DFT results

- ZnNiAs (Pmn21): PBEsol+DMFT electronic heat capacity coefficient γ 4.002 mJ/(mol K²)
- HfZrMnCu (F-43m): r2SCAN meta-GGA energy above hull 151 meV/atom, cohesive energy 4.81 eV/atom, states at Fermi level 0.67 per eV per atom, unenhanced Sommerfeld coefficient 6.32 mJ/(mol K²), density 9.87 g/cm³, formation energy with spin-orbit coupling -0.021 eV/atom
- Bi6Zr5Sc5 (Amm2): r2SCAN meta-GGA energy above hull 35 meV/atom, cohesive energy 4.48 eV/atom, states at Fermi level 0.54 per eV per atom, unenhanced Sommerfeld coefficient 20.5 mJ/(mol K²), density 8.29 g/cm³, formation energy with spin-orbit coupling -0.548 eV/atom
- Rh5Co3 (P4/mmm): PBEsol+DMFT electronic heat capacity coefficient γ 66.792 mJ/(mol K²)
- AgZr4Si4 (C2/m): r2SCAN meta-GGA energy above hull 60 meV/atom, cohesive energy 5.73 eV/atom, states at Fermi level 0.37 per eV per atom, unenhanced Sommerfeld coefficient 7.83 mJ/(mol K²), density 6.12 g/cm³
- Y6C3Cl5 (C2/m): r2SCAN meta-GGA energy above hull 0.0 meV/atom, cohesive energy 5.56 eV/atom, states at Fermi level 0.16 per eV per atom, unenhanced Sommerfeld coefficient 5.3 mJ/(mol K²), density 4.17 g/cm³
- MoSeS (P-3m1): r2SCAN+rVV10 isochoric heat capacity (50 K) 10.5 J/(mol K), isochoric heat capacity (100 K) 31.8 J/(mol K), isochoric heat capacity (200 K) 56.7 J/(mol K), isochoric heat capacity (298 K) 65.7 J/(mol K), isochoric heat capacity (600 K) 72.3 J/(mol K), isochoric heat capacity (1000 K) 73.8 J/(mol K)
- RhCoCs2S4 (Imm2): PBEsol+DMFT electronic heat capacity coefficient γ 40.856 mJ/(mol K²)
- CdLaSbO (P4/nmm): r2SCAN meta-GGA isochoric heat capacity (50 K) 39.2 J/(mol K), isochoric heat capacity (100 K) 67.2 J/(mol K), isochoric heat capacity (200 K) 87.2 J/(mol K), isochoric heat capacity (298 K) 93.6 J/(mol K), isochoric heat capacity (600 K) 98.0 J/(mol K), isochoric heat capacity (1000 K) 99.2 J/(mol K)
- HfCrAgS4 (Cm): r2SCAN meta-GGA vibrational entropy (50 K) 33.6 J/(mol K), vibrational entropy (100 K) 80.5 J/(mol K), vibrational entropy (200 K) 163.8 J/(mol K), vibrational entropy (298 K) 224.7 J/(mol K), vibrational entropy (600 K) 340.9 J/(mol K), vibrational entropy (1000 K) 428.4 J/(mol K)
- BeCuSe2 (I-42d), +1% axial strain along [110] at fixed cross-section: PBEsol+DMFT electronic heat capacity coefficient γ 7.592 mJ/(mol K²)
- AuCu3-type Sn3La, spin-orbit: if heavy: Eliashberg theory (on r2SCAN's linear response, with PBEsol's spin-orbit correction) superconducting temperature by isotropic Eliashberg theory 6.0 K, superconducting temperature by anisotropic Eliashberg theory in r2SCAN, with any correction for spin-orbit coupling 6.1 K, electron-phonon coupling λ 1.09, logarithmic mean energy of the phonons that couple in r2SCAN, with any correction for spin-orbit coupling 7.6 meV, Sommerfeld coefficient γ in r2SCAN, with any correction for spin-orbit coupling 12.38 mJ/(mol K²), London penetration depth without defects in r2SCAN, with any correction for spin-orbit coupling 42 nm; vs measured: superconducting temperature 6.45 K (Cu3Au type), electron–phonon coupling constant 0.8 (by McMillan's formula, experimental value quoted from Toxen et al.), Sommerfeld coefficient 11.6 mJ/(mol K²)